First-principles data

DFT-PBE predicts that an orthorhombic ThRuB₂(010) slab (Pnma) has a surface energy of 2.14 J m⁻².

DFT (r2SCAN) gives tetragonal Mg₅Ge₃H (I4/mcm) a calculated E_gap of 0.00 eV.

PBEsol+DMFT at 600 K, paramagnetic predicts that cubic Mg₃CoO₄ (Pm3̄m) (double counting: following, kelvin: 600) has a DMFT-calculated electronic gap of the paramagnet of 4.4 eV, a largest long-lived local moment along one axis in paramagnetic DMFT of 2.9 Bohr magnetons and a largest instantaneous local magnetic moment along one axis from DMFT of 2.88 Bohr magnetons.

r²SCAN+D4 gives WSeS (R3m) an exfoliation energy of 21.4 meV/Å².

DFT-PBE gives orthorhombic BeV₂O₆ (C222) a magnetization M of 0.00 μ_B/atom.

r²SCAN+rVV10 predicts that rhombohedral PdZrSe₂S₂ (R3̄m) (nonmagnetic calculation) has a G of 21.6 GPa and a Young's modulus (Y) of 54.4 GPa.

vdW-DF-cx gives trigonal Mg(BH₄)₂ (P3̄m1) a magnetization M of 0.00 μ_B/atom.

r²SCAN+rVV10 predicts that tetragonal CsGaPb₂ (P4/mmm) has an atomic volume of 43.0 A^3/atom.

DFT (r2SCAN) gives rhombohedral RhOsS₃ (R32) a ρ of 7.91 g cm⁻³, a decomposition energy (negative if stable) of 112 meV/atom and a crystal binding energy relative to isolated atoms of 4.91 eV/atom.

PW91 gives cubic TaSi (Pm3̄m) an E_form of -0.04 eV/atom.

hybrid DFT (HSE06) gives rhombohedral Ge₄P₃H₇ (R3) a calculated minimum direct energy gap of 4.12 eV.

hybrid DFT (HSE06) predicts that orthorhombic SnSO₄ (Pnma) (remark: without LO-TO splitting) has an ω_max(Γ) of 1206 cm-1.

DFT-PBE predicts that tetragonal RbAgO (I4/mmm) has an atomic volume of 25.6 A^3/atom. When it is measured, the volume is 23.74 Å³/atom (diffraction).

DFT-PBE predicts that rock-salt AgCl has a direction-averaged hole mass m_h (harmonic mean) of 0.703 m0.

r²SCAN+U predicts that NaCo2O4 (Pmm2) has a maximum local magnetic moment of 1.03 Bohr magnetons, a μ_0M of 0.00 T and an energy advantage of parallel spin alignment over the best alternative arrangement of -23 meV per magnetic atom. Experiment gives Na0.5CoO2 (alloy, Pmmn) an ordered moment of 0.34 μB (for Co, Co1 site (larger moment), low temperature, neutron diffraction).

DFT (r2SCAN) gives tetragonal Mn₆Au₂Sn (P4/nmm) an E_form of -0.22 eV/atom.

DFT (r2SCAN) gives rhombohedral EuCdO₂ (R3̄m) an atomic volume of 14.9 A^3/atom.

DFT-PBEsol predicts that rock-salt NaF (Fm3̄m) (remark: without LO-TO splitting) has an ω_max(Γ) of 244 cm-1. As measured, it has a highest zone-centre phonon of 250.5 cm⁻¹.

DFT (r2SCAN) gives monoclinic Y₂Sc₅Cl₁₀ (C2/m) a maximum local magnetic moment of 0.31 Bohr magnetons, a μ_0M of 0.02 T, a magnitude of the spin polarisation P at the Fermi energy of 37 % and an energy advantage of parallel spin alignment over the best alternative arrangement of 10 meV per magnetic atom.

DFT (r2SCAN) gives tetragonal PbTiO3 (P4mm) (+1% biaxial strain in the (001) plane) an atomic volume of 12.7 A^3/atom. Measurements on unstrained PbTiO3 (P4mm) find a volume of 12.62 Å³/atom (298 K, diffraction).

r²SCAN, of the electrons alone, at long wavelengths gives monoclinic UV₂O₈ (C2/m) a birefringence δ of 0.428 and an index of refraction of 2.535.

GW (G0W0 from r²SCAN) gives Li2ZnSi4 (I-4) (start: r²SCAN) a calculated E_gap of 0.64 eV.

vdW-DF3-opt2 gives rhombohedral Li₃H₂ (R3̄m) a ρ of 0.76 g cm⁻³, a decomposition energy (negative if stable) of 34 meV/atom and a Fermi-level density of states of 0.12 per eV per atom.

VASP (HSE06 on PBE+U geometries) predicts that Ca in 1000 nm of Ga21In15N36, doped to 3e16 cm⁻³ has a defect energy level relative to the valence band maximum of 0.4753 eV and a log10 of the dark current per unit area of -25.0 A/cm².

DFT (r2SCAN) predicts that cubic double perovskite Ba₂YMoO₆ has a magnetization M of 0.10 μ_B/atom.

DFT (r2SCAN) predicts that Sc3BBi (Pm-3m) has a ρ of 5.76 g cm⁻³, a decomposition energy (negative if stable) of 15 meV/atom, a crystal binding energy relative to isolated atoms of 4.76 eV/atom and a Fermi-level density of states of 0.56 per eV per atom.

hybrid DFT (HSE06) gives orthorhombic La₂MnN₃ (Immm) a maximum local magnetic moment of 3.16 Bohr magnetons, a μ_0M of 0.00 T and an energy advantage of parallel spin alignment over the best alternative arrangement of -170 meV per magnetic atom.

DFT (LDA) gives an ultrathin sheet of PtClBr (2L, parallel, top-layer Br over bottom-layer Cl) a DOS within ~0.2 eV of E_F of 1.931 states/eV per atom.

r²SCAN+rVV10 predicts that monoclinic Rb₂(IO₃)(NO₃) (Cm) has a calculated E_gap of 3.26 eV.

r²SCANh gives hexagonal RaAlSiH (P6₃mc) an E_form of -0.39 eV/atom.

DFT (r2SCAN) predicts that LiAgPbO3 (C2/m) has an atomic volume of 14.5 A^3/atom.

PBE+D3(BJ) predicts that hexagonal GeSiC₂ (P6̄m2) has an atomic volume of 14.4 A^3/atom.